Calculated properties

crystal; symmetry; measured; theory; atomic volume [Å³ per atom]
Ba4 In1 P4; P42/nmc; -; r2SCAN+rVV10; 33
NaGaH4; P21/c; NaGaH4 (Cmcm): volume 13.32 Å³/atom (diffraction); DFT-r2SCAN; 10